Computed values

* Yb2KF7 (Cmmm, #65): r2SCAN absolute local spin moment on Yb including SOC 0.89 Bohr magnetons, net μ_spin (SOC) 1.84 μB per formula unit
* Pt5TiMg4 (P4/mmm, #123), (110) slab, 4.1 Å film: r²SCAN+SOC density of electronic states g(E) within roughly 0.2 eV on either side of the Fermi level 0.508 states/eV per atom
* Mg2Cd5FeSn4O16 (P1): r²SCAN+U modulus of rigidity (G) 47 GPa, elastic modulus 126 GPa
* Ni2MnTa (P4/mmm, #123): r2SCAN logarithmic volume derivative of the magnetic moment 1.51, modulus of hydrostatic compression 200 GPa
* Al3InAs2Sb2 (R3m, #160), -1.5% biaxial strain in the (0001) plane: PBEsol frequency of the lowest Γ-point optical mode (negative values denote imaginary frequencies) 37.91 cm-1
* FeTiAsSe2 (P63/mmc): r²SCAN+rVV10 highest magnetic moment on any atom 1.26 Bohr magnetons, μ_0M_s 0.23 T, absolute DOS spin polarization at EF 41 %, lowest energy among non-FM spin configurations, referenced to FM 10 meV per magnetic atom
* Mn4CrTa (F-43m, #216): r2SCAN R at λ = 450 nm 56 %, R at λ = 550 nm 58 %, R at λ = 633 nm 57 %, R at λ = 650 nm 57 %
* Si2Te (Cmcm, #63): r²SCAN + SOC (remark: The undoped crystal's own electrons and holes change the coefficient by 10 μV/K or more up to 10²⁰ per cm³ at 300 K, up to 10²⁰ at 600 K and up to 10²⁰ at 900 K, and the second set's often at heavier doping and lower temperature too. Those values, of which some even have their sign reversed, hang on the overlap, and on giving electrons and holes the same relaxation time. r2SCAN can close a real gap. HSE06 gives these bands a gap of 0.05 eV) undoped electrical conductivity over relaxation time at 300 K 15 ×10¹⁸ per Ω m s, undoped electrical conductivity over relaxation time at 600 K 19 ×10¹⁸ per Ω m s, undoped electrical conductivity over relaxation time at 900 K 24 ×10¹⁸ per Ω m s
* Ta4SiTe4 (Pbam, #55): r²SCAN+rVV10 Drude plasma energy ħΩ_p 0.73 eV, vF,rms 2.76 ×10⁵ m/s, product of resistivity and mean free path 287 ×10⁻¹⁶ Ω m², ħω_p,min 0.27 eV, highest plasma frequency ωp in any direction 1.18 eV, ρ0λ along the best axis 118 ×10⁻¹⁶ Ω m²
* Ge3Te2Se (P3m1), (10-10) surface, ending in half a plane of GeSe over GeTe: r²SCAN+rVV10 γ_avg 0.50 J/m^2, directionally averaged mean tensile surface stress f 0.3 N/m
* pyrochlore scandium disilicate, Zr substituting for Sc (ZrSc): r²SCAN with HSE06 band edges ZPL position for hole capture by a center of charge 0 4.66 eV, reorganization energy for hole capture by the q = 0 defect 0.75 eV, average phonon energy ⟨ħω⟩ for hole trapping at a defect of charge 0 78 meV, PL peak position for radiative hole capture by the 0 charge state 3.90 eV
* Y6NiPd (Pmc21): r2SCAN yttrium 4d occupation number per atom 2.0, band center ε_4d − EF of occupied Y states -1.28 eV, nickel 3d occupation number per atom 8.9, band center ε_3d − EF of occupied Ni states -2.02 eV, palladium 4d occupation number per atom 9.2, band center ε_4d − EF of occupied Pd states -3.73 eV
* Sn4CdSe5 (I4/mmm, #139), (001) slab, 14.7 Å film: HSE06 (remark: doubtful: this k-mesh is coarse for a metal) vacuum work function 4.21 eV
* difluorophenol (C6H4F2O) (P212121, #19): HSE06 calculated bandgap 5.34 eV
* layered perovskite strontium orthotitanate, Li substituting for Sr (LiSr): r²SCAN with HSE06 band edges zero-phonon transition energy for electron capture by the q = 0 defect 2.76 eV, average phonon energy ⟨ħω⟩ for electron trapping at a defect of charge 0 54 meV, lower bound on the HR factor for electron capture at charge 0 21.4, classical ΔEb for nonradiative electron capture at charge 0 0.56 eV, PL band maximum ħω_max for radiative capture of a CBM electron in charge state 0 1.61 eV
* Co2WSiGe (Cmcm): HSE06 atomic volume 12.5 Å3/atom
* TiSi2(010) [Fddd]/monoclinic Bi2O3(10-1): r²SCAN+rVV10 with HSE06 band edges (remark: this method failed a lab check: a barrier's change between two metals on one substrate) p-type SBH 2.09 eV
* Ag2SbAsSe4 (Imma, #74): r2SCAN interband imaginary permittivity ε″ at 0.5 eV 0.61, interband imaginary permittivity ε″ at 0.75 eV 0.61, interband imaginary permittivity ε″ at 1 eV 14, interband imaginary permittivity ε″ at 1.25 eV 19, interband imaginary permittivity ε″ at 1.5 eV 17, interband imaginary permittivity ε″ at 2 eV 46
* NpNiKS3 (Cmcm, #63): r2SCAN first-neighbor distance r(Ni–S) 2.27 Å, first-neighbor distance r(Np–S) 2.70 Å, first-neighbor distance r(K–S) 3.26 Å
* RhSr4 (Cmce, #64): r²SCAN+rVV10 unscreened Drude plasma frequency ħω_p 2.58 eV, smallest principal value of unscreened ħω_p 2.50 eV, position of the lowest plasmon resonance 5.48 eV, −ε′/ε″ (633 nm) 0.63, solar absorptance at zero transmittance 41 %, luminous transmittance T_lum for a 10 nm thin film 50 %
* AuK3CsCl3 (Pm-3m, #221): PBEsol (remark: without LO-TO splitting) highest optical phonon frequency at Γ 155 cm-1
* InAlCl4 (Pnma): HSE06 calculated direct band gap 4.90 eV, calculated Eg (with SOC) 4.80 eV
* Ag2BaSe2 (P-3m1, #164): HSE06 calculated bandgap 1.61 eV
* AlZnMg3 (C2/m, #12): r2SCAN average QTAIM charge of Mg 1.37 e, average QTAIM charge of Zn -2.07 e, average QTAIM charge of Al -2.04 e
* a-CH (atomic ratio C:H = 56:44, mass density 2.476 g cm⁻³): r²SCAN+rVV10 (remark: a learned potential made the glass; the glass is under strong stress) constant-volume specific heat (harmonic approximation, 500 K) 1.56 J/(g K), constant-volume specific heat (harmonic approximation, 600 K) 1.85 J/(g K)
* V2MnIr2CuAl2 (P-4m2): r2SCAN principal component of the electric field gradient at the vanadium site 1.04 ×10²¹ V/m², quadrupole asymmetry parameter for vanadium 0.98, V NQCC (absolute value) 1.31 MHz, highest V NQR frequency 0.252 MHz, principal component of the electric field gradient at the copper site -0.56 ×10²¹ V/m², quadrupole asymmetry parameter for copper 0.00
* Cd2ScPaO6 (R3): r2SCAN protactinium 5f occupation number per atom 1.5, VBM-referenced center of mass of the occupied Pa 5f partial DOS -1.53 eV, oxygen 2p occupation number per atom 4.9, VBM-referenced center of mass of the occupied O 2p partial DOS -1.75 eV
* AlCuPd2Sc4 (R-3m, #166): r2SCAN principal component of the electric field gradient at the palladium site -0.02 ×10²¹ V/m², principal component of the electric field gradient at the copper site 0.66 ×10²¹ V/m², quadrupole asymmetry parameter for copper 0.00, Cu NQCC (absolute value) 3.53 MHz, highest Cu NQR frequency 1.77 MHz, principal component of the electric field gradient at the aluminum site -0.54 ×10²¹ V/m²
* gamma-lithium metaborate: r2SCAN net magnetization 0.00 μB per atom
* barium stannate (BaSnO3) (R-3c, #167): vdW-DF3-opt1 atomic volume 14.2 Å3/atom [experimental value: BaSnO3 (Pm-3m): volume = 13.87 Å³/atom (diffraction)]
* HgAg2GeSe4 (I-42m, #121): HSE06 calculated bandgap 0.49 eV
* ZrGe2O6 (P-31m, #162): HSE06 calculated direct band gap 5.49 eV